With PET-OMat-S+D3(BJ) (machine-learned potential), we obtain for a 2D slab of 1T-hafnium diselenide (P-3m1) (3 layers thick) an energy of cleavage of 0.44 J m-2.
With PET-OMAD-S (machine-learned potential), we obtain for hcp ruthenium (P63/mmc) (P = 3 GPa) a B0 of 338 GPa. In the lab, Ru (hcp, P63/mmc) at ambient pressure shows a bulk modulus of 320.8 GPa.
Calculations on CaMn2Bi2 (P-3m1) with HSE06 yield a computed direct gap Eg^dir of 1.15 eV.
With r²SCAN+rVV10, we obtain for Cs2C7N10 (P1) a volume per atom of 16.6 Å³ per atom.
Calculations on the (110) half-Heusler LuPtBi surface with r²SCAN+rVV10 yield a surface energy γ of 1.35 J m-2.
Calculations on the (100) surface of In2AlAs3 (I-4m2) (8.4 Å film) with PBEsol yield a conduction band minimum below the vacuum level of 4.05 eV.
Calculations on IrCuAl (F-43m) with LDA yield a frequency of the lowest Γ-point optical mode (negative values denote imaginary frequencies) of 187.6 cm⁻¹.
With VASP (PBEsol), we obtain for a crystal of ZnTe grown at anion share 0.2 and a temperature of 690 °C, with arsenic doping of 10^19.7 per cm³ a log₁₀ of the hole density in cm⁻³ of 19.70, an acceptor ionisation energy of 0.0447 eV, a log10 of the compensating charge density in cm⁻³ of 13.58, a decimal logarithm of the solubility in atoms per cubic centimetre of 20.15 and a supersaturation (μ − μ_sat) of -0.198 eV.
With PET-OMAD-S (machine-learned potential), we obtain for Ti2VB6 (R-3m) a formation energy per atom of -1.02 eV/atom.
With r²SCAN, we obtain for Ba2CaReO6 (Fm-3m) a volume per atom of 14.7 Å³ per atom. In experiments on it, the volume is 14.66 Å³/atom (diffraction).
Calculations on Sn_{In} (site 2 of 5) in In5PAs4 (Cm) (1-in-15 replacement) with PET-OMAD-S+D3(BJ) (machine-learned potential) yield an energy of substitution of 0.32 eV.
With PBE0@PBE, we obtain for periclase (magnesium oxide) ((110) in-plane biaxial strain of +1%) a computed VBM–CBM gap of 6.98 eV. Experiment gives unstrained MgO (magnesia, Fm-3m) a band gap of 7.8 eV.
Calculations on TiMoRe (P-3m1) (wavelength: 633, thickness: 10) with PBEsol yield a volume-normalized absorption cross-section of a small spherical particle in water, averaged over λ = 400–700 nm of 9.9 μm² per μm³, a volume-normalized absorption cross-section of a small spherical particle in water, averaged over λ = 700–1350 nm of 3.7 μm² per μm³ and an average interband ε2 from 800 to 2500 nm of 44.6.
Calculations on copper(I) oxide (Cu2O) (Pn-3m) (P = 4 GPa) with rigid-ion Morse (force field) yield a volume per atom of 12.6 Å³ per atom. In experiments on Cu2O (Pn-3m) at ambient pressure, the volume is 12.97 Å³/atom (diffraction).
With PET-OMAD-S (machine-learned potential), we obtain for Al3N2P (Imm2) a frequency of the lowest Γ-point optical mode (negative values denote imaginary frequencies) of 203.0 cm⁻¹.
Calculations on potassium niobate (KNbO3) (Ima2) with r²SCAN yield a crystallographic density Dx of 4.00 g/cm³, an E_hull (compound itself excluded from the hull) of 59 meV/atom and a crystal binding energy relative to isolated atoms of 5.88 eV/atom. In experiments on KNbO3 (orthorhombic, Amm2), the density is 4.621 g/cm³ (single crystal).